rock-salt CaTe (Fm-3m): calculated and measured properties

Cohesive energy. Calculations give 3.77 eV/atom with the RPA on formation and cohesion (on r2SCAN's orbitals), 4.1 eV/atom with r²SCAN, 3.82 eV/atom with GGA-PBE, 4.05 eV/atom with diffusion Monte Carlo on cohesion (with LDA's fixed nodes), 3.99 eV/atom with AFQMC on cohesion (with the RPA's size correction) and 4.29 eV/atom with r2SCAN+rVV10. In the lab it is 662 kJ/mol, or 3.43 eV per atom (heats of formation).

Band gap. Calculations give 3.19 eV with GW (G0W0@r2SCAN), 2.99 eV with PBE0, 2.52 eV with DD-PBE0, 2.62 eV with an optimally tuned hybrid with spin-orbit coupling, on the r2SCAN+rVV10 structure, 1.57 eV with TM, 1.55 eV with GGA-PBE, 1.06 eV with PBEsol+SOC, 1.96 eV with r²SCAN, 2.77 eV with GW (G0W0@PBE), 2.70 eV with GW (G0W0@PBEsol), 2.32 eV with HSE, 1.56 eV with optB88-vdW, 2.03 eV with HSE06, corrected for spin-orbit coupling and 3.07 eV with mTASK, on the r2SCAN+rVV10 structure. Experiment gives 4.1 eV (optical gap).

Formation energy. Calculations give -1.917 eV/atom with r2SCAN+rVV10, corrected for spin-orbit coupling, -1.915 eV/atom with r2SCAN, corrected for spin-orbit coupling, -1.847 eV/atom with r2SCAN-L, -1.773 eV/atom with optB88-vdW, -1.656 eV/atom with GGA-PBE, -1.89 eV/atom with the RPA on formation and cohesion (on r2SCAN's orbitals), -1.654 eV/atom with GGA-PBEsol, -1.737 eV/atom with MS2, -1.663 eV/atom with PET-OMAD-S (machine-learned potential), -1.846 eV/atom with HSE, -1.754 eV/atom with revTPSS, -1.715 eV/atom with LDA, -1.761 eV/atom with vdW-DF2 and -1.925 eV/atom with r²SCAN. In the lab it is -263.6 kJ/mol, or -1.366 eV/atom (formation enthalpy, B1, 298.15 K), -272.1 kJ/mol, or -1.41 eV/atom (formation enthalpy) and -63 kcal/mol, or -1.37 eV/atom (formation enthalpy).

Density. Calculations give 4.29 g/cm³ with HSE, 4.251 g/cm³ with GGA-PBE, 4.28 g/cm³ with r2SCANh, 4.625 g/cm³ with LDA, 4.459 g/cm³ with GGA-PBEsol, 4.35 g/cm³ with r2SCAN+rVV10, 4.41 g/cm³ with HSEsol, 4.29 g/cm³ with PBE0, 4.58 g/cm³ with HSE06+D3 and 4.29 g/cm³ with r²SCAN. In the lab it is 4.33 g/cm³ (B1).

Volume. Calculations give 32.55 Å³/atom with PET-MAD-S 1.6 (machine-learned potential), 32.49 Å³/atom with r2SCANh, 32.38 Å³/atom with MS2, 32.48 Å³/atom with HSE, 31.24 Å³/atom with GGA-PBEsol, 31.83 Å³/atom with rev-vdW-DF2, 31.12 Å³/atom with PBE+D3, 32.54 Å³/atom with r²SCAN, 31.26 Å³/atom with OFR2, 32.66 Å³/atom with GGA-PBE, 31.89 Å³/atom with r2SCAN+D3(BJ)-ATM, 34.36 Å³/atom with GAM, 32.48 Å³/atom with PBE0 and 31.58 Å³/atom with vdW-DF3-opt2. In the lab it is 31.93 Å³/atom (diffraction).

Lattice constant a. Calculations give 6.454 Å with LAK, 6.387 Å with r²SCAN, 6.381 Å with HSE, 6.348 Å with r2SCAN+rVV10, 6.357 Å with r2SCAN-L, 6.399 Å with GGA-PBE, 6.298 Å with GGA-PBEsol, 6.487 Å with RPBE, 6.454 Å with BEEF-vdW, 6.307 Å with OFR2, 6.339 Å with rev-vdW-DF2, 6.376 Å with revTPSS, 6.213 Å with LDA and 6.403 Å with rVV10. Measurements give 6.345 Å (rocksalt) and 6.35 Å (NaCl type, 298 K).

Bulk modulus. Calculations give 39.8 GPa with optB88-vdW, 44.54 GPa with LDA, 40.61 GPa with GGA-PBEsol, 40 GPa with r²SCAN, 39.3 GPa with PBE0, 41.3 GPa with PBE+D3, 39.1 GPa with HSE, 37.25 GPa with GGA-PBE, 40.2 GPa with vdW-DF3-opt2, 39.1 GPa with PET-MAD, Reuss's bound at 300 K, on a structure that the potential relaxed and DFT didn't, 40.3 GPa with r2SCANh, 40.39 GPa with PET-MAD-S 1.6 (machine-learned potential), 42 GPa with r2SCAN+rVV10 and 38.5 GPa with rVV10. Experiment gives 42 GPa (NaCl type, mean cation polyhedral modulus, equals crystal's by symmetry) and 41.8 GPa (high-pressure X-ray diffraction).

Entropy at 300 K. Calculations give 78.8 J/(K mol CaTe) with LDA, 80.54 J/(K mol CaTe) with r²SCAN, 80.66 J/(K mol CaTe) with PET-OMAD-S (machine-learned potential), 82.92 J/(K mol CaTe) with GGA-PBE and 80.78 J/(K mol CaTe) with GGA-PBEsol. In the lab it is 80.8 J/(mol K) (standard entropy, 298 K) and 77 J/(mol K) (standard entropy, cubic).